At the LDA level, NiAsO₃ (space group R3m) shows a calculated energy band gap of 0.00 eV. At the r2SCAN+rVV10 level, CaCs₂S₂ (space group R-3m) shows a total magnetic moment per atom of 0.00 Bohr magnetons per atom. At the PET-MAD-S 1.6 (machine-learned potential) level, C15 V₂Zr (space group Fd-3m) shows a cell volume per atom of 16.7 Å^3/atom. In experiments on it, the volume is 17.15 Å³/atom (diffraction). According to r²SCAN, Co₂CaP₂ (space group I4/mmm) (NSP calculation) has a shear modulus of elasticity of 79 GPa and an elastic modulus (E) of 187 GPa. At the VASP (PBE-MBD) level, simulated SiF₂I₂ shows a lattice binding energy of 41.9 kJ mol⁻¹, a volume occupied by one mole of 92.4 cm³/mol and a volumetric mass density of 3.46 g/cm^3. At the PET-OMAD-S (machine-learned potential) level, In2SbAs (space group P-4m2) shows a G_Hill of 21.68 GPa, a Hill-averaged Young's modulus of 56.07 GPa, a highest zone-center phonon frequency of the computed cell of 198.6 cm^-1, an E_mix (ref. InAs and InSb, both F-43m) of 17.36 meV atom⁻¹, a Hill-averaged Poisson ratio of 0.293 and a polycrystalline longitudinal elastic wave velocity vl of 3.621 km/s. At the PBEsol level, NiPdPtMn (space group Pmmm) shows a lowest zone-center optical phonon frequency (negative if imaginary) of 124.7 cm^-1. According to r²SCAN, Li7Rh (space group I41/amd) has a total magnetic moment per atom of 0.00 Bohr magnetons per atom. According to PBEsol, Cs2TeI6 (space group Fm-3m) has a lowest zone-center optical phonon frequency (negative if imaginary) of 12.62 cm^-1. At the LDA level, a sheet of WMoSTe3 (space group C2/m) (1 layer) shows an energy of cleavage of 0.23 J m-2. At the r2SCAN+rVV10 level, the (0001) surface of LiMgCl3 (space group P-31m) shows a surface ionization potential (semilocal DFT) of 6.36 eV and a CBM depth below vacuum (semi-local functional) of 0.34 eV. According to LDA, HfTi₂C₂N (space group I4mm) has a cell volume per atom of 10.4 Å^3/atom. According to VASP (PBEsol with hybrid band edges), germanium (dopant: gallium, concentration: 10^20.15 atoms/cm³, growth temperature: 700 °C) has a log10 of the free hole concentration p in cm⁻³ of 20.15, an acceptor binding energy of 0.00817 eV, a base-10 logarithm of the compensating charge per cubic centimeter of 13.09, a log10 dopant solubility [cm^-3] of 20.49 and a chemical-potential supersaturation of -0.217 eV. According to PW91, the point defect As_Se in HfSSe (space group P-6m2) (sublattice concentration 1/8) (remark: doubtful) has an electronic DOS in a window of about ±0.4 eV centered on the Fermi energy of 0.291 states/eV per atom. At the a learned potential, on slabs that it relaxed and DFT didn't level, SnPbRbTe₂Cl (space group Pmn2₁) shows a Wulff-averaged surface energy from slabs optimized by a machine learning interatomic potential without DFT relaxation of 0.22 J m-2, a fractional contribution of the dominant facet family to the Wulff surface area, using MLFF-relaxed rather than DFT-relaxed slabs of 55 %, a Wulff shape flatness (MLIP-relaxed slabs, no DFT relaxation) of 2.41, an elongation of the equilibrium crystal shape from slabs relaxed with a machine-learned potential rather than DFT of 1 and an equilibrium morphology sphericity (slabs optimised by ML potential, not by DFT) of 0.78. At the PBEsol level, V₂TiLiO₆ (space group Cm) shows an enthalpy of formation of -2.57 eV per atom.